We ran r2SCAN meta-GGA on In2CuS4 in Fd-3m, cubic and found that its zz component of the Cu electric-field-gradient tensor in its principal axis system is 0.00 ×10²¹ V/m², its zz component of the In electric-field-gradient tensor in its principal axis system is 0.35 ×10²¹ V/m², its In-site field-gradient asymmetry parameter is 0.00, its absolute value of eQV_zz/h at the indium nucleus is 6.54 MHz, its highest zero-field quadrupole resonance frequency of the In nuclei is 1.09 MHz and its zz component of the S electric-field-gradient tensor in its principal axis system is 2.30 ×10²¹ V/m².
When IrMg3O6 in R-3, rhombohedral (at 300 K) is calculated with r2SCAN meta-GGA, the frequency at 50% cumulative lattice thermal conductivity for 100 nm grains is 77 cm^-1 and the frequency at 90% cumulative lattice thermal conductivity for 100 nm grains is 247 cm^-1.
We ran r2SCAN meta-GGA on the 119Sn Mössbauer spectrum of Sn2TaTi5 in I4/mmm, tetragonal and found that its Sn Mössbauer isomer shift with respect to CaSnO3 or SnO2 is 1.67 mm/s, its Sn quadrupole splitting is 0.69 mm/s, its zz component of the Sn electric-field-gradient tensor in its principal axis system is -8.27 ×10²¹ V/m² and its Sn-site field-gradient asymmetry parameter is 0.00.
We ran r2SCAN+rVV10 on Nb2RuO7 in P21, monoclinic and found that its ρ_calc is 5.63 g/cc, its decomposition energy (negative if stable) is 73 meV per atom and its crystal binding energy relative to isolated atoms is 6.37 eV per atom.
When ordered Hg0.5Cd0.5S0.5Te0.25Se0.25 in R3m, rhombohedral (2 + 2 superlattice) is calculated with r2SCAN meta-GGA, the ΔE_f is -0.43 eV per atom.
We ran HSE06 hybrid DFT on C20H18N2O6 in P-1, triclinic and found that its computed E_g^dir is 0.83 eV and its computed electronic band gap E_g with SOC included is 0.73 eV.
We ran r2SCAN meta-GGA on Ga2BaGeO6 in R-3, rhombohedral (R-3 order with 33% unlike pairs) and found that its total energy with respect to the R-3 configuration with 67% unlike-atom pairs is 84.51 meV per atom.
When Co5B16 in Pmma, orthorhombic (at 600 K) is calculated with r2SCAN meta-GGA, the frequency at 50% cumulative lattice thermal conductivity for 100 nm grains is 132 cm^-1 and the frequency at 90% cumulative lattice thermal conductivity for 100 nm grains is 473 cm^-1.
We ran r2SCAN meta-GGA on AgRuTeO6 in P-31c (at 300 K) and found that its cubic-to-harmonic force ratio in percent at classical thermal displacements is 15, its 4ph percentage of the scattering rate of heat-carrying modes is 16 and its off-diagonal contribution to lattice thermal conductivity in percent is 4.
We ran r2SCAN meta-GGA on MgNa2C2O6 in R-3, rhombohedral and found that its m_e* is 1.22 m_e.
We ran r2SCAN meta-GGA on Tb2Pb2O7 in Fd-3m, cubic and found that its electron effective mass m_n* (density of states) is 0.32 m_e, its effective density of states in the conduction band at 300 K is 4.6e+18 cm⁻³, its energy difference between the first and second conduction bands is 2.13 eV, its hole effective mass m_h* is 2.3 m_e, its DOS effective mass m*_DOS (holes) is 5.6 m_e and its effective density of states for holes at T = 300 K is 3.4e+20 cm⁻³.
When Na2BaTi2Si4O14 in Ima2 is calculated with r2SCAN meta-GGA, the volume per atom is 12.8 Å^3/atom. As measured, Na2BaTi2Si4O14 (Ima2) has a volume of 12.68 Å³/atom (diffraction).
When the F_Te defect in ordered CuIn0.5Al0.5Te2 in I-4, tetragonal (in the growth that favours it most) is calculated with r2SCAN+rVV10 with HSE06 band edges (remark: further charges may be stable), the formation energy with the Fermi level at midgap is 2.25 eV.
We ran r2SCAN meta-GGA on SnZn2SiN4 in Pmn21, orthorhombic and found that its ε_∞ is 5.61, its ionic permittivity is 4.86, its n is 2.37, its double refraction is 0.070, its reflectance in the transparent region below the gap is 0.165 and its electronic polarizability is 13.6 Å³ per formula unit.
We ran DFT (PBEsol) on the Cu_Be defect in BeFr2Se2 in Ibam, orthorhombic (1 in 6) and found that its substitutional energy is 1.62 eV.
We ran HSE06 hybrid DFT on C13H17ClN4O3 in P-1, triclinic and found that its computed E_g^dir is 3.25 eV and its computed electronic band gap E_g with SOC included is 3.23 eV.
When CuPd5Mn4 in Pmmm, orthorhombic is calculated with r2SCAN meta-GGA, the d ln M/d ln V is 0.39 and the bulk modulus B is 146 GPa.
We ran r2SCAN meta-GGA on Pd2Mg in Pnma, orthorhombic and found that its plasma energy ħω_p along a is 5.1 eV, its b-axis plasma energy is 3.8 eV and its ω_p (E ∥ c) is 5.0 eV.
We ran r2SCAN meta-GGA on CuCd2GaS4 in Pmn21 (remark: doubtful) and found that its absorption index k at 589 nm is 0.159.
When Co2CeBaO6 in P4/mmm, tetragonal is calculated with HSE06 hybrid DFT (remark: doubtful), the largest local magnetic moment (spin contribution) is 0.006 μB.
When SnGaNi in F-43m, cubic is calculated with r2SCAN meta-GGA, the EPC constant λ is 0.34, the proportion of the total e-ph coupling strength λ carried by the three lowest-lying branches is 42 %, the superconducting transition temperature is 0.00 K, the T_c (anisotropic) is 0.00 K, the Sommerfeld constant γ including the electron-phonon factor (1 + λ) is 3.0 mJ/(K² mol of formula units) and the total DOS at the Fermi level (both spins) is 0.31 per eV per atom.
When AlCr4C3 in P63/mmc, hexagonal is calculated with r2SCAN meta-GGA, the ρ_calc is 5.49 g/cc, the crystal binding energy relative to isolated atoms is 5.07 eV per atom and the density of states at the Fermi level is 0.722 per eV per atom.
When HgCu2SiSeTe3 in Cm, monoclinic (-1.2% uniaxial strain along [100]) is calculated with PET-OMAD-S (machine-learned potential), the lowest zone-center optical phonon frequency (negative if imaginary) is 33.06 cm^-1.
When interstitial Hf in Hf3ZrO8 in P-1 (in the growth that favours it most) is calculated with r2SCAN with HSE06 band edges, the defect formation energy ΔH_D,q (q = +4, E_F = E_V) is -10.18 eV and the defect formation energy ΔH_D,q (q = +3, E_F = E_V) is -6.89 eV.
We ran r2SCAN meta-GGA on rhombohedral BaTiO3 in R3m and found that its vibrational free energy F_vib at T = 50 K is 59 meV per atom, its vibrational free energy F_vib at T = 100 K is 58 meV per atom, its vibrational free energy F_vib at T = 200 K is 48 meV per atom, its vibrational free energy F_vib at T = 298 K is 30 meV per atom, its vibrational free energy F_vib at T = 600 K is -62 meV per atom and its vibrational free energy F_vib at T = 1000 K is -241 meV per atom.
When LaYPd2Ga2 in P-3m1 (on the lattice of LaScPd2Ga2) is calculated with PBEsol+SOC, the DOS near E_F (about ±0.2 eV) is 0.681 states/eV per atom.
We ran r2SCAN with HSE06's shift on amorphous Ge24Ga12Te64 (remark: a learned potential made the glass) and found that its index of refraction (n) for 1550 nm light is 4.155.
When Th3CmO8 in R-3m, rhombohedral is calculated with r2SCAN meta-GGA, the shortest Cm–O bond length is 2.35 Å and the first-neighbor distance r(Th–O) is 2.41 Å.
We ran r2SCAN meta-GGA on the (131) surface of TaVB3 in Cmcm (ending in B over B and VB) and found that its tensile surface stress τ averaged over in-plane directions is 4.1 N/m.
We ran r2SCAN meta-GGA on the (510) Ni7Co3 surface in C2/m, monoclinic (terminated by Ni7Co3 over Ni7Co3) and found that its specific surface energy is 2.18 J/m².
When α-quartz-type gallium arsenate is calculated with B3LYP, the a-axis lattice constant is 5.153 Å and the cell parameter along the c axis is 11.594 Å. When it is measured, a = 4.993, c = 11.366 Å (293 K, diffraction).
When V2Sr2O5 in Pnma, orthorhombic is calculated with r2SCAN+U (remark: the magnetic order is undecided), the net magnetization is 0.00 μ_B/atom.